DFT results

a learned potential, harmonic, on a structure that the potential relaxed and DFT didn't predicts that Li8BiMg48Sc7O64 (I4/mmm) has a MLIP zero-point energy E_ZPE of 73.2 meV per atom and a MLIP vibrational entropy S_vib at 298 K of 1805 J/(mol K).
DFT-r2SCAN predicts that the Y-Pd-Ag compound Y3Pd2Ag2 (Cmmm) has an E_hull of 88 meV per atom, a cohesion energy of 4.33 eV/atom, a DOS at E_F of 0.61 per eV per atom, a γ_band of 10.15 mJ/(mol K²) and a ρ_calc of 7.40 g cm⁻³.
DFT-r2SCAN predicts that AuSn4 with Zn on 1 of 4 Au sites and Ga on 8 of 16 Sn sites has a ΔV/V on formation from the elements of -1.74 %, an enthalpy of formation of -0.0205 eV/atom and a decomposition energy (compound minus competing phases) of 0.0815 eV/atom.
r2SCAN+rVV10 gives the yttrium antimonide Y5Sb3 (Pnma) an E_hull of 11 meV per atom, a cohesion energy of 4.87 eV/atom, a DOS at E_F of 0.67 per eV per atom, a γ_band of 12.72 mJ/(mol K²), a ρ_calc of 6.01 g cm⁻³ and a SOC-corrected formation energy of -1.105 eV/atom. In experiments on Y5Sb3 (P63/mcm), the formation enthalpy is -888.4 kJ/mol (powder, high-temperature direct synthesis calorimetry).
r2SCAN+rVV10 predicts that AgAlTeS (Cc) has a lattice vibrational entropy at 50 K of 27.6 J/(mol K), a lattice vibrational entropy at 100 K of 60.8 J/(mol K), a lattice vibrational entropy at 200 K of 110.8 J/(mol K), a lattice vibrational entropy at 298 K of 145.6 J/(mol K), a lattice vibrational entropy at 600 K of 212.0 J/(mol K) and a lattice vibrational entropy at 1000 K of 262.4 J/(mol K).
DFT-r2SCAN gives Ti2Cr2C3 (C2/m) an E_hull of 27 meV per atom, a cohesion energy of 6.13 eV/atom, a DOS at E_F of 0.44 per eV per atom, a γ_band of 7.28 mJ/(mol K²) and a ρ_calc of 5.32 g cm⁻³.
a learned potential, harmonic, on a structure that the potential relaxed and DFT didn't predicts that Hf2BTe (P63/mmc) has a MLIP ratio of the top to the bottom of the first phonon gap (1 if gapless) of 2.62, a MLIP zero-point energy E_ZPE of 43.4 meV per atom and a MLIP vibrational entropy S_vib at 298 K of 120.0 J/(mol K).
PBEsol+DMFT gives the Ni-Sn compound NiSn2 (R-3m) (on the lattice of AuSn2) a Sommerfeld parameter γ of 4.947 mJ/(mol K²).
DFT-r2SCAN predicts that the strontium rhodium gallium germanide SrRh2GaGe (P4/nmm) has an E_hull of 24 meV per atom, a cohesion energy of 4.66 eV/atom, a DOS at E_F of 0.40 per eV per atom, a γ_band of 4.65 mJ/(mol K²) and a ρ_calc of 7.74 g cm⁻³.
PBEsol+DMFT gives the nickel gallium silicide Ni2Ga2Si (P-3m1) a Sommerfeld parameter γ of 3.040 mJ/(mol K²).
DFT-r2SCAN gives Sr3Zn2Al4 (P-6m2) an E_hull of 46 meV per atom, a cohesion energy of 2.77 eV/atom, a DOS at E_F of 0.51 per eV per atom, a γ_band of 10.80 mJ/(mol K²) and a ρ_calc of 3.51 g cm⁻³.
DFT-r2SCAN gives the Sr-Pd-Ag compound Sr5Pd2Ag (I4/mcm) an E_hull of 5 meV per atom, a cohesion energy of 2.92 eV/atom, a DOS at E_F of 0.70 per eV per atom, a γ_band of 13.28 mJ/(mol K²) and a ρ_calc of 4.76 g cm⁻³.